InCu3O2 (R-3m), at 5 GPa | HSE12s+SOC | computed band gap 0.0 eV
CdTe (P6<sub>4</sub>22) | HSE06 hybrid DFT | computed band gap 0.9 eV; vs lab value: CdTe (F-43m): band gap 1.56 eV (0 K)
Rb<sub>3</sub>RuO<sub>3</sub> (Cmcm) | HSE06 hybrid DFT | computed band gap 2.5 eV
Li<sub>2</sub>ZnSiTe<sub>4</sub> (I-42m) | HSE06 hybrid DFT | computed band gap 1.8 eV
Cu<sub>2</sub>CoO<sub>3</sub> (Pmmn) | r2SCAN meta-GGA | computed band gap 0.0 eV; vs lab value: Cu2CoO3 (Pmmn): band gap 1.34 eV (nanostructure, diffuse reflectance)
Co<sub>7</sub>AlO<sub>12</sub> (R-3) | HSE06 hybrid DFT | computed band gap 3.7 eV
WC-type ZrS, -2% biaxial strain in the (10-10) plane | rMS-RPBEl | computed band gap 0.0 eV; vs lab value: unstrained ZrS (NaCl type, Fm-3m): band gap 0 eV (a metal, no gap)
MgLaSn (P4/nmm) | GGA-PBEsol | computed band gap 0.0 eV
Ca<sub>3</sub>MgO<sub>4</sub> (Cmmm) | HSE06 hybrid DFT | computed band gap 5.6 eV
VH<sub>2</sub> (I4/mmm) | r2SCAN meta-GGA | computed band gap 0.0 eV
Cd4Mg2SSe4Te (C2/m, no. 12), -2.25% biaxial strain in the (001) plane, other dimensions held | HSE06 hybrid DFT | computed band gap 0.4 eV
CaPtSn<sub>2</sub>Si (I4mm) | HISS | computed band gap 0.0 eV
Rb<sub>2</sub>KHgF<sub>6</sub> (P-1) | r2SCAN meta-GGA | computed band gap 0.4 eV
U3O7S (Pm) | HSE06 hybrid DFT | computed band gap 2.2 eV
SrHf<sub>7</sub>O<sub>15</sub> (P-1) | HSE06 hybrid DFT | computed band gap 5.9 eV
La2U2O7 (Fd-3m) | HSE06 hybrid DFT | computed band gap 0.9 eV